Measurements on NiS (NiAs type, P63/mmc, 4 atoms per cell) yield a unit-cell volume of 54.02 Å³.
By experiment, one obtains for BaGa2Ge2O8 (C2/c, 104 atoms per cell, diffraction) a unit-cell volume of 1628 Å³.
By experiment, one obtains for LaB6 (Pm-3m, Z = 1, 296 K) a unit-cell volume of 71.82 Å³.
Measurements on Li2Se (Fm-3m, 12 atoms per cell, 293 K, powder X-ray diffraction) yield a unit-cell volume of 215.9 Å³.
By experiment, one obtains for Pr2Co7B3 (P6/mmm, Z = 2, 350 K) a unit-cell volume of 293.9 Å³.
By experiment, one obtains for Sc2O3 (bixbyite, Ia-3, 80 atoms per cell) a unit-cell volume of 954.8 Å³.
Measurements on Mg(AlC)2 (P-3m1, Z = 1, single crystal, single-crystal X-ray diffraction) yield a unit-cell volume of 57.34 Å³.
By experiment, one obtains for Ge3N4 (α, P31c, 28 atoms per cell) a unit-cell volume of 345 Å³.